First-principles data

According to r²SCAN+U, MgCoMnF6 in Pnc2 has a volume of 11.7 Å³ per atom.
At the DFT-PBEsol level, indium monophosphide (ε_biax = -0.75% in the (001) plane) shows a volume of 25.2 Å³ per atom. In the lab, unstrained InP (F-43m) shows a volume of 25.41 Å³/atom (diffraction).
At the r²SCAN+rVV10 level, K2CuAuCl6 in P2_1/c shows a volume of 24.7 Å³ per atom.
According to r²SCAN+rVV10, NaMnSb in P4/nmm has a volume of 24.2 Å³ per atom.
According to DFT-r2SCAN, BaTa2Nb2O6 in P4/mmm has a volume of 13.0 Å³ per atom.
According to DFT-PBEsol, Rb2AgRhI6 in P-3m1 has a volume of 38.0 Å³ per atom.
According to DFT-PBEsol, ringwoodite (dimagnesium silicate) (uniaxial [001] strain of +1.6%) has a volume of 9.5 Å³ per atom. When unstrained Mg2SiO4 (Fd-3m) is measured, the volume is 9.36 Å³/atom (diffraction).
According to HSEsol, KHgP in P6_3/mmc has a volume of 26.9 Å³ per atom.
According to PET-MAD-S 1.6 (machine-learned potential), rock-salt HfC in Fm-3m has a volume of 12.5 Å³ per atom.
At the DFT-r2SCAN level, LiRhPb6 in R-3 shows a volume of 27.9 Å³ per atom.
At the PET-MAD-S 1.6+D3(BJ) (machine-learned potential) level, B2NP in P-4m2 (ε_biax = -1.5% in the (001) plane) shows a volume of 8.3 Å³ per atom.
At the DFT-PBEsol level, Cs2AgYBr6 in Fm-3m shows a volume of 34.1 Å³ per atom.
At the r²SCAN+rVV10 level, Sc2AlB2 in P6_3/mmc shows a volume of 14.2 Å³ per atom.
At the r²SCAN+U level, Sr2NiRhO6 in R-3 shows a volume of 12.0 Å³ per atom.
At the r²SCAN+D3(BJ) level, lithium hydride in Fm-3m (pressure: 5 GPa) shows a volume of 7.0 Å³ per atom. In experiments on LiH (Fm-3m) at ambient pressure, the volume is 8.45 Å³/atom (diffraction).
At the DFT-r2SCAN level, MgAsS3 in C2/m shows a volume of 22.8 Å³ per atom.
At the DFT-r2SCAN level, Y2Ir2Sn in P4/mbm shows a volume of 21.4 Å³ per atom.
According to r²SCAN+rVV10, SrGdAgS3 in C2/m has a volume of 23.6 Å³ per atom.
At the DFT-r2SCAN level, WMoN in R3m shows a volume of 12.0 Å³ per atom.
According to DFT-r2SCAN, Rh3Ga3Ge4 in Im-3m has a volume of 16.3 Å³ per atom.
At the DFT-PBEsol level, BaSr4 in R-3m shows a volume of 53.3 Å³ per atom.
At the DFT-r2SCAN level, cubic perovskite lead metagermanate shows a volume of 11.4 Å³ per atom. As measured, PbGeO3 (R-3) has a volume of 17.08 Å³/atom (293 K, diffraction).
At the PET-MAD-S 1.6 (machine-learned potential) level, VWCS in R3m shows a volume of 12.5 Å³ per atom.
At the rev-vdW-DF2 level, demicheleite-(Cl) (bismuth thiochloride) shows a volume of 25.8 Å³ per atom. In experiments on it, the volume is 25.79 Å³/atom (diffraction).
According to MACE-MPA-0 (machine-learned potential), Hg2STe in R3m has a volume of 32.2 Å³ per atom.
According to DFT-r2SCAN, UOs2Be2 in I4/mmm has a volume of 14.6 Å³ per atom.
According to DFT-r2SCAN, MnHg in Pnma has a volume of 18.4 Å³ per atom. In experiments on MnHg (Pm-3m), the volume is 18.38 Å³/atom (diffraction).
At the r²SCAN+rVV10 level, CsRbCl in P4/nmm shows a volume of 56.1 Å³ per atom.
According to DFT-HSE06, LiBeP in P6_3/mmc has a volume of 13.9 Å³ per atom. Experimentally, LiBeP (P4/nmm) has a volume of 13.15 Å³/atom (diffraction).
At the DFT-r2SCAN level, Zn2SnGeAs4 in I-4 shows a volume of 23.9 Å³ per atom.
According to PET-OMAD-S (machine-learned potential), CuAu-ordered Ga2PAs (ε_biax = -3% in the (001) plane) has a volume of 20.7 Å³ per atom.
At the r²SCAN+rVV10 level, double perovskite LiBa2ReO6 shows a volume of 13.2 Å³ per atom.